Within r2SCAN+D3(BJ), Cl<sub>7</sub>InSe [P1] (at 2 GPa) is found to have a calculated min. direct gap of 3.153 eV.
PdP2O6 [Pmna] (+3% uniaxial strain along [100], other dimensions held) was studied in r2SCANh, where its calculated min. direct gap equals 3.178 eV.
Within HISS, the (100) surface of Cs2SnBrI3 [Immm] (11.5 Å film) is found to have a calculated min. direct gap of 1.996 eV.
AlInP<sub>2</sub> [P-4m2] (+3% biaxial strain in the (001) plane, other dimensions held) was studied in AM05, where its calculated min. direct gap equals 1.336 eV. Experimentally, Al0.5In0.5P (alloy, F-43m) has a smallest direct gap of 2.61 eV (film, 6e+17 carriers per cm³, p-type cladding layer in laser structure, photoreflectance).
Within HSE06 hybrid DFT, In4AsPSb2 [I-4] (+1.5% shear strain between [001] and [110]) is found to have a calculated min. direct gap of 0.458 eV, an energy relative to the unstrained structure of 0.829 meV atom⁻¹ and a shearing stress (τ) of 0.562 GPa.
BaCaSb<sub>2</sub>Zn [Cmc2<sub>1</sub>] was studied in HSE06 hybrid DFT, where its calculated min. direct gap equals 0.814 eV.
AlAu<sub>2</sub>BSe<sub>4</sub> [I-4] was studied in r2SCAN meta-GGA, where its calculated min. direct gap equals 0.703 eV.
Within HISS, C24H20O4 [P21/c] is found to have a calculated min. direct gap of 0.999 eV.
ullmannite-type BiIrSe (on the lattice of IrBiS) was studied in SCAN, where its calculated min. direct gap equals 1.333 eV.
FeS<sub>4</sub>Ti<sub>2</sub> [Fd-3m] (at 6 GPa) was studied in WC (remark: doubtful: the gap is so narrow that the bands may be crossed or inverted), where its calculated min. direct gap equals 0.128 eV.
Within MN12-SX, Al<sub>2</sub>GaN<sub>3</sub> [Immm] is found to have a calculated min. direct gap of 4.668 eV. In experiments on Al2GaN3 (alloy, P63mc), the band gap is 4.87 eV (film, optical transmittance and reflectance).
Within HSE06 hybrid DFT, CoNbO<sub>6</sub>Pb<sub>2</sub> [Fm-3m] (remark: doubtful: two programs disagree under PBEsol) is found to have a calculated min. direct gap of 2.663 eV.
Within HSE06 hybrid DFT, AgAu<sub>2</sub>FrK<sub>2</sub>Sb<sub>2</sub> [C2/m] is found to have a calculated min. direct gap of 1.392 eV and a median of the optical transition energies of 3.614 eV.
Within TPSSh, cubic double perovskite AlO<sub>6</sub>Sr<sub>2</sub>Ta (-1% uniaxial strain along [110]) is found to have a calculated min. direct gap of 4.531 eV and a median of the optical transition energies of 10.41 eV.
CsH [Pm-3m] was studied in vdW-DF-C09, where its calculated min. direct gap equals 2.744 eV. Measurements on CsH (Fm-3m) find a band gap of 4.4 eV (at zero pressure).
Cd<sub>2</sub>Se<sub>2</sub>TeZn [I-4m2] was studied in DFT-LDA, where its calculated min. direct gap equals 0.472 eV.
C<sub>3</sub>I<sub>6</sub> [P-1] (on the lattice of C3Br6) was studied in sX-LDA, where its calculated min. direct gap equals 0.889 eV.
Within r2SCAN meta-GGA, Cl<sub>6</sub>NaTl<sub>2</sub>Y(11-20) [R-3] (3.8 Å film) is found to have a calculated min. direct gap of 3.402 eV.
Within RS-DDH, AsNbO<sub>5</sub> [P4/n] is found to have a calculated min. direct gap of 5.784 eV.
rorisite (CaFCl) [P4/nmm] was studied in GW (G₀W₀@LDA), where its calculated min. direct gap equals 8.951 eV.
Within r2SCAN meta-GGA, Cs<sub>2</sub>PdS<sub>2</sub> [Cmc2<sub>1</sub>] (-2.4% biaxial strain in the (100) plane) is found to have a calculated min. direct gap of 1.548 eV.
Sn5S2Se2Te [R3m] was studied in r2SCAN meta-GGA, where its calculated min. direct gap equals 0.298 eV.
Br<sub>8</sub>C<sub>10</sub> [P2<sub>1</sub>/c] was studied in DD-r2SCANH, where its calculated min. direct gap equals 3.713 eV.
Within evGW0@PBEsol, LiBeZrAu [F-43m] is found to have a calculated min. direct gap of 1.415 eV.
chalcopyrite CuGaS<sub>2</sub> (+1.5% biaxial strain in the (001) plane, other dimensions held) was studied in evGW0@PBEsol, where its calculated min. direct gap equals 1.710 eV. Measurements on unstrained CuGaS2 (chalcopyrite, I-42d) find a band gap of 2.4 eV (300 K).
barite-type ClO<sub>4</sub>Tl(0 0 1) (11.2 Å film) was studied in HSE06 hybrid DFT, where its calculated min. direct gap equals 6.307 eV.
Within GW (G₀W₀@HSE06), Br<sub>2</sub>HLa [P6<sub>3</sub>/mmc] is found to have a calculated min. direct gap of 5.997 eV.
wurtzite AlN [P6<sub>3</sub>mc] (-2.4% biaxial strain in the (10-10) plane) was studied in HSE06 hybrid DFT, where its calculated min. direct gap equals 5.812 eV. Experimentally, unstrained AlN (wurtzite, P63mc) has a band gap of 6.2 eV (298 K).
cubic Ba<sub>2</sub>CaO<sub>6</sub>W was studied in PBEsol+D3(BJ), where its calculated min. direct gap equals 2.909 eV. Measurements on Ba2CaO6W (I4/m) find an optical gap of 3.6 eV (at room temperature, from the onset of optical absorption).
Within r2SCAN meta-GGA, Al3ScO6 [R-3] is found to have a calculated min. direct gap of 5.263 eV.
Ga<sub>2</sub>Mg<sub>2</sub>S<sub>5</sub> [P-3m1] (+2% biaxial strain in the (0001) plane) was studied in HSE06+D3, where its calculated min. direct gap equals 2.207 eV, its energy relative to the unstrained structure equals 7.026 meV atom⁻¹ and its average in-plane stress (σ<sub>xx</sub> + σ<sub>yy</sub>)/2 (tensile > 0) equals 2.868 GPa.
AsBi<sub>2</sub>K<sub>4</sub>PSr<sub>4</sub> [I4mm] was studied in evGW0@r2SCAN, where its calculated min. direct gap equals 1.720 eV.